Computed values

- Mg₂K₂PSb (P4mm): GGA-PBEsol (remark: without LO-TO splitting) highest optical phonon frequency at Γ 301 cm-1
- AgH₄MoNO₄ (I-4): r2SCAN+D3(BJ) (remark: without LO-TO splitting) highest optical phonon frequency at Γ 3313 cm-1
- GaIn₆ScN₈ (P3m1): r2SCAN meta-GGA (remark: without LO-TO splitting) highest optical phonon frequency at Γ 674 cm-1
- Sn₂PbS₂Se (Cmc2₁): PET-MAD-S 1.6 (machine-learned potential) (remark: without LO-TO splitting) highest optical phonon frequency at Γ 215 cm-1
- Sr(HSeO3)2 (P-1): r2SCAN+rVV10 (remark: without LO-TO splitting) highest optical phonon frequency at Γ 3282 cm-1
- TaRb₂FrO₄ (I-42m), lattice parameters set to FrK₂TaO₄ values: HISS (remark: without LO-TO splitting) highest optical phonon frequency at Γ 889 cm-1
- TiYF₆ (Fm-3m): SevenNet-l3i5 (machine-learned potential) (remark: without LO-TO splitting) highest optical phonon frequency at Γ 621 cm-1
- BiSAt (P2₁/m), uniaxially strained by +4.5% along [100], zero transverse strain: DFT-LDA (remark: without LO-TO splitting) highest optical phonon frequency at Γ 246 cm-1
- BaO₂ (Immm): r2SCAN meta-GGA (remark: without LO-TO splitting) highest optical phonon frequency at Γ 871 cm-1 [experiment: BaO2 (I4/mmm): highest zone-centre phonon 843 cm⁻¹ (powder, Raman)]
- Au₂Pd₃Zr (Cmmm), biaxial ε∥ = -1%, (001) plane: r2SCAN meta-GGA (remark: without LO-TO splitting) highest optical phonon frequency at Γ 200 cm-1
- NbSi₂C₃ (I-4m2): GGA-PBEsol (remark: without LO-TO splitting) highest optical phonon frequency at Γ 778 cm-1
- CoAsO₄ (C2/m), biaxial ε∥ = +1.2%, (100) plane: rVV10 (remark: without LO-TO splitting) highest optical phonon frequency at Γ 612 cm-1
- γ-FeLiO₂: r2SCAN+U (remark: without LO-TO splitting) highest optical phonon frequency at Γ 535 cm-1
- Mo₂WHfSe₈ (C2): r2SCAN+rVV10 (remark: without LO-TO splitting) highest optical phonon frequency at Γ 297 cm-1
- RhNa₂CsCl₆ (R-3), pressurized to 2 GPa: GGA-PBEsol (remark: without LO-TO splitting) highest optical phonon frequency at Γ 334 cm-1
- CaIn2F8 (C2/m): r2SCAN meta-GGA (remark: without LO-TO splitting) highest optical phonon frequency at Γ 568 cm-1
- H3SBr (R3m), +1.5% uniaxial strain along [1-100]: PBEsol+D4 (remark: without LO-TO splitting) highest optical phonon frequency at Γ 2048 cm-1
- TlSb₃F₁₈ (P-3): r2SCAN+rVV10 (remark: without LO-TO splitting) highest optical phonon frequency at Γ 715 cm-1
- Co₂TaMg (P4/mmm): GGA-PBEsol (remark: without LO-TO splitting) highest optical phonon frequency at Γ 312 cm-1
- CrTi₅ (P-1): SevenNet-l3i5 (machine-learned potential) (remark: without LO-TO splitting) highest optical phonon frequency at Γ 289 cm-1
- RuV (P4/mmm): PET-OMat-S (machine-learned potential) (remark: without LO-TO splitting) highest optical phonon frequency at Γ 94 cm-1
- CrZr₂N (R-3m): HSE03 (remark: without LO-TO splitting) highest optical phonon frequency at Γ 512 cm-1
- HgMoIr2 (P4/mmm): GGA-PBEsol (remark: without LO-TO splitting) highest optical phonon frequency at Γ 240 cm-1
- LaH₂I (R-3m): HSE06+D3(BJ) (remark: without LO-TO splitting) highest optical phonon frequency at Γ 1098 cm-1
- TiSi (P4/mmm): GAM (remark: without LO-TO splitting) highest optical phonon frequency at Γ 443 cm-1
- La₂CF₂ (P-3m1): r2SCAN meta-GGA (remark: without LO-TO splitting) highest optical phonon frequency at Γ 470 cm-1
- Cu₂PdFe (P4mm), uniaxially strained by +2% along [100], zero transverse strain: r2SCAN meta-GGA (remark: without LO-TO splitting) highest optical phonon frequency at Γ 244 cm-1
- CuRhMo₂ (Pmmm): PET-MAD-S 1.6 (machine-learned potential) (remark: without LO-TO splitting) highest optical phonon frequency at Γ 235 cm-1
- CdSiP₂ (I-42d), uniaxially strained by +1.5% along [100], zero transverse strain: HSE06 hybrid DFT (remark: without LO-TO splitting) highest optical phonon frequency at Γ 482 cm-1
- InAgZn₂Te₄ (I-42m): r2SCAN meta-GGA (remark: without LO-TO splitting) highest optical phonon frequency at Γ 176 cm-1
- SrRh2As2 (I4/mmm), +3.6% uniaxial strain along [001], other dimensions held: GGA-PBEsol (remark: without LO-TO splitting) highest optical phonon frequency at Γ 246 cm-1
- InGeP (Cm): GGA-PBEsol (remark: without LO-TO splitting) highest optical phonon frequency at Γ 283 cm-1